First-principles data

crystal; symmetry; case; method; remark; result; experiment
AgMnO4 (silver permanganate); P21/c; -; r2SCAN + SOC; The undoped crystal's own electrons and holes change the coefficient by 10 μV/K or more up to 10¹⁸ per cm³ at 600 K and up to 10²⁰ at 900 K, and the second set's often at heavier doping and lower temperature too. Those values hang on the gap, and on giving electrons and holes the same relaxation time. r2SCAN usually makes a gap too narrow. HSE06 gives these bands a gap of 1.41 eV; "thermoelectric power of the undoped crystal at 600 K 163 μV K⁻¹; thermoelectric power of the undoped crystal at 900 K 117 μV K⁻¹"; -
AgAuTe4; P2/c; -; hybrid DFT (HSE06); -; calculated band gap in the presence of spin-orbit coupling 0.00 eV; band gap 0 eV (metallic, no gap)
TiHf3Mo2C3; P3m1; at the lattice parameters of TiNb3Mo2C3; revTPSS; -; mean density of states in a window of roughly ±0.2 eV centred on E_F 0.948 states/eV per atom; -
Zr2Pd2AlSb; I-42d; holes; HSE06 + SOC; -; "Seebeck coefficient (1e+18 cm⁻³ doping, 900 K) -209 μV K⁻¹; Seebeck coefficient (1e+19 cm⁻³ doping, 900 K) 358 μV K⁻¹; Seebeck coefficient (1e+20 cm⁻³ doping, 900 K) 396 μV K⁻¹; Seebeck coefficient (1e+21 cm⁻³ doping, 900 K) 202 μV K⁻¹"; -